DFT results

With vdW-DF3-opt2, we obtain for Al2 Hg1 S2 (R-3m) a net moment of 0.0 μB per atom.

With r²SCAN, we obtain for Zr2MnGa2 (P4/mbm) a net moment of 0.0 μB per atom.

Calculations on Zn2AlO2(AsO4) (P2/c) with r²SCAN+rVV10 yield a net moment of 0.0 μB per atom.

With r²SCAN, we obtain for Cu2 Rh1 Zr3 (P4/mmm) a net moment of 0.1 μB per atom.

With r²SCAN, we obtain for Fe1 N2 Sr2 (C2/m) a net moment of 0.0 μB per atom.

Calculations on Ge1 N3 Ta1 (P6₁) with r²SCAN yield a net moment of 0.0 μB per atom.

Calculations on InSnCrCl6 (P3) with DD-RSH-CAM yield a net moment of 0.3 μB per atom.

Calculations on Br2 C1 Eu2 N2 (C2/m) with r²SCAN yield a net moment of 2.0 μB per atom.

Calculations on MnIr4Ge6 (I-42m) with HSE06 (remark: not the ground state) yield a net moment of 0.4 μB per atom.

With r²SCAN+rVV10, we obtain for Al1 As1 Mg1 Se1 (R3m) a net moment of 0.0 μB per atom.

Experimentally, FeGaO3 (orthorhombic Pc2_1n, Pna21) has a saturation moment per atom of 0.09 μB (ceramic, 5 K, vibrating sample magnetometry). Calculations on LiNbO3-type FeGaO₃ (R3c) with r²SCAN yield a net moment of 0.0 μB per atom.

With r²SCAN+rVV10, we obtain for Ag1 Ho1 S1 Se1 (P3m1) (remark: 4f moments left out) a net moment of 0.0 μB per atom.